B20 ruthenium monosilicide; DFT-PBEsol (remark: without LO-TO splitting); highest-frequency Γ mode without LO–TO splitting 446 cm⁻¹
orthorhombic K₂NaCl₃ (space group Cmmm); DFT-r2SCAN (remark: without LO-TO splitting); highest-frequency Γ mode without LO–TO splitting 189 cm⁻¹
WC-type tantalum mononitride; DFT-PBEsol (remark: without LO-TO splitting); highest-frequency Γ mode without LO–TO splitting 557 cm⁻¹
layered LiCoO2 (space group R-3m), +0.75% biaxial strain in the (0001) plane; DFT-PBEsol (remark: without LO-TO splitting); highest-frequency Γ mode without LO–TO splitting 581 cm⁻¹ [measured: unstrained LiCoO2 (R-3m): highest zone-centre phonon 594 cm⁻¹ (powder, Raman mapping)]
YCuS2 (space group Pnma); r2SCAN+rVV10 (remark: without LO-TO splitting); highest-frequency Γ mode without LO–TO splitting 380 cm⁻¹
anti-CdI2-type ditantalum carbide, at 6 GPa; DFT (LDA) (remark: without LO-TO splitting); highest-frequency Γ mode without LO–TO splitting 693 cm⁻¹
Cs2TeI2Cl4 (space group C2/m); r2SCAN+rVV10 (remark: without LO-TO splitting); highest-frequency Γ mode without LO–TO splitting 259 cm⁻¹
ScY2AlN4 (space group Cmmm); DFT (LDA) (remark: without LO-TO splitting); highest-frequency Γ mode without LO–TO splitting 683 cm⁻¹
hexagonal TiWAlC (space group P6̄m2); PET-OMAD-S (machine-learned potential) (remark: without LO-TO splitting); highest-frequency Γ mode without LO–TO splitting 693 cm⁻¹
trigonal InTiAlP₃ (space group P3m1); PET-OMat-S (machine-learned potential) (remark: without LO-TO splitting); highest-frequency Γ mode without LO–TO splitting 393 cm⁻¹
indium(III) phosphide, +2% uniaxial strain along [111], other dimensions held; Vashishta (force field) (remark: without LO-TO splitting); highest-frequency Γ mode without LO–TO splitting 307 cm⁻¹ [measured: unstrained InP (zinc blende, F-43m): highest zone-centre phonon 302 cm⁻¹ (confocal micro-Raman)]
hexagonal NaCaBO₃ (space group P6₃/m); DFT-r2SCAN (remark: without LO-TO splitting); highest-frequency Γ mode without LO–TO splitting 1227 cm⁻¹
tetragonal InBN₂ (space group P4̄m2); DFT (LDA) (remark: without LO-TO splitting); highest-frequency Γ mode without LO–TO splitting 897 cm⁻¹
TaW (space group Cmmm); CHGNet 0.3.0 (machine-learned potential) (remark: without LO-TO splitting); highest-frequency Γ mode without LO–TO splitting 88 cm⁻¹
L12 ScIn₃, on the lattice of YIn3; DFT-PBE (remark: without LO-TO splitting); highest-frequency Γ mode without LO–TO splitting 153 cm⁻¹
monoclinic magnesium pyrovanadate (space group C2/m); DFT-r2SCAN (remark: without LO-TO splitting); highest-frequency Γ mode without LO–TO splitting 932 cm⁻¹
tetragonal Sb₂GaP₂As (space group I4̄m2); DFT-PBEsol (remark: without LO-TO splitting); highest-frequency Γ mode without LO–TO splitting 338 cm⁻¹
K5Ti3O6F5 (space group P21); r2SCAN+rVV10 (remark: without LO-TO splitting); highest-frequency Γ mode without LO–TO splitting 684 cm⁻¹
tetragonal Sr₂ZnAs₂ (space group I4/mmm); DFT-PBEsol (remark: without LO-TO splitting); highest-frequency Γ mode without LO–TO splitting 327 cm⁻¹
trigonal Na₂LiF₃ (space group P3̄m1), +1% biaxial strain in the (0001) plane; PBEsol+D3(BJ) (remark: without LO-TO splitting); highest-frequency Γ mode without LO–TO splitting 528 cm⁻¹
CdZnSe2 (space group R3m); DFT-PBEsol (remark: without LO-TO splitting); highest-frequency Γ mode without LO–TO splitting 211 cm⁻¹
monoclinic Au₂HfS₃ (space group Cc); PET-OMat-S (machine-learned potential) (remark: without LO-TO splitting); highest-frequency Γ mode without LO–TO splitting 400 cm⁻¹
KNbO3 (space group P4mm), -2.4% biaxial strain in the (001) plane, other dimensions held; DFT-PBE (remark: without LO-TO splitting); highest-frequency Γ mode without LO–TO splitting 662 cm⁻¹ [measured: unstrained KNbO3 (orthorhombic perovskite, Amm2): highest zone-centre phonon 602 cm⁻¹ (ceramic, 300 K, Raman scattering)]
cubic cadmium(II) oxide (space group Fm3̄m); PBE+D3(BJ) (remark: without LO-TO splitting); highest-frequency Γ mode without LO–TO splitting 250 cm⁻¹ [measured: highest zone-centre phonon 262 cm⁻¹ (rocksalt, infrared measurements)]